We ran r2SCAN meta-GGA on NaFeAlH6 [P312] and found that its V/N is 8.9 Å3/atom.
We ran LDA+SOC on Zr2WGe2 [P4/mbm] and found that its V/N is 17.0 Å3/atom.
When Ru2Rh [P63/mmc] is calculated with r²SCAN+SOC, the V/N is 13.6 Å3/atom.
We ran r²SCAN0 on Al3NPAs [P3m1] (pressurized to 4 GPa) and found that its V/N is 16.7 Å3/atom.
We ran r2SCAN meta-GGA on Cu6ZnO8 [Fm-3m] and found that its V/N is 12.2 Å3/atom.
When ScZr2AuN [P4/mmm] is calculated with r2SCAN meta-GGA, the V/N is 17.2 Å3/atom.
We ran PET-OMAD-S (machine-learned potential) on MgPbSn2Te4 [P2/m] and found that its V/N is 30.5 Å3/atom.
We ran optB88-vdW on beta-O [R-3m] (at 1 GPa) and found that its V/N is 13.3 Å3/atom.
When Fr4Pb3F10 [I4/mmm] is calculated with r2SCAN meta-GGA, the V/N is 24.0 Å3/atom.
We ran r2SCAN meta-GGA on SrCa2SSe2 [Immm] and found that its V/N is 26.6 Å3/atom.
In experiments on unstrained CoFe (Pm-3m), the volume is 11.66 Å³/atom (diffraction). When B2 CoFe [Pm-3m] ((110) biaxial strain, ε = -2.4%) is calculated with DFT (PBEsol), the V/N is 10.7 Å3/atom.
We ran r²SCAN+rVV10 on Rb2AsP2 [Fmmm] and found that its V/N is 32.3 Å3/atom.
We ran r2SCAN meta-GGA on Ba3Sr13 [Amm2] and found that its V/N is 57.3 Å3/atom.
When NbPdGa [P-6m2] is calculated with PET-OMat-S (machine-learned potential), the V/N is 16.1 Å3/atom.
As measured, unstrained CaPdF6 (R-3) has a volume of 14.18 Å³/atom (diffraction). When CaPdF6 [Fm-3m] ((111) biaxial strain, ε = +1%) is calculated with PET-OMat-S (machine-learned potential), the V/N is 18.4 Å3/atom.
When HfPt2S4Se2 [P-3m1] is calculated with rev-vdW-DF2, the V/N is 20.9 Å3/atom.
When La2AgAu3Al4 [P-4m2] is calculated with r2SCAN meta-GGA, the V/N is 20.9 Å3/atom.
Experimentally, Ag3AsO4 (P-43n) at ambient pressure has a volume of 14.31 Å³/atom (diffraction). When Ag3AsO4 [P-43n] (at 6 GPa) is calculated with PET-MAD-S 1.6 (machine-learned potential), the V/N is 13.7 Å3/atom.
When RhSbS [P213] is calculated with r²SCAN+D4, the V/N is 18.4 Å3/atom.
We ran r2SCAN meta-GGA on PbMoSe4 [P-1] and found that its V/N is 26.4 Å3/atom.
We ran HSE06 hybrid DFT on cubic MnZrF6 ((001) biaxial strain, ε = -0.5%) and found that its V/N is 17.4 Å3/atom.
We ran r²SCAN+rVV10 on In4SeS5 [Pmmn] and found that its V/N is 24.3 Å3/atom.
We ran r²SCAN+rVV10 on Cs2PbNp2Se6 [C2/m] and found that its V/N is 35.9 Å3/atom.
We ran r²SCAN+rVV10 on Tl8Br3Cl4 [C2/m] and found that its V/N is 34.8 Å3/atom.
When Ti2CoPd [Cmmm] is calculated with DFT (PBEsol), the V/N is 13.8 Å3/atom.
We ran PET-OMAD-S (machine-learned potential) on V2Pd [Fmmm] and found that its V/N is 13.4 Å3/atom.
When Mn3Fe6Co2Ni4 [P-1] is calculated with DFT (PBEsol) (remark: doubtful), the V/N is 10.3 Å3/atom.
We ran DFT-LDA on ordered In0.25Al0.75As0.25P0.25Sb0.5 [Cm] and found that its V/N is 25.8 Å3/atom.
We ran DFT-LDA on HfZrSnTe6 [P3m1] and found that its V/N is 28.8 Å3/atom.
We ran r²SCAN+rVV10 on In2(C2O4)3·6H2O [P21/c] and found that its V/N is 9.4 Å3/atom.
When Zr2CBi [R-3m] is calculated with r2SCAN meta-GGA, the V/N is 19.0 Å3/atom.
When K4Ge(P2S6)2 (C2/c) is measured, the volume is 25.91 Å³/atom (293 K, diffraction). We ran r²SCAN+rVV10 on K4Ge(P2S6)2 [C2/c] and found that its V/N is 25.3 Å3/atom.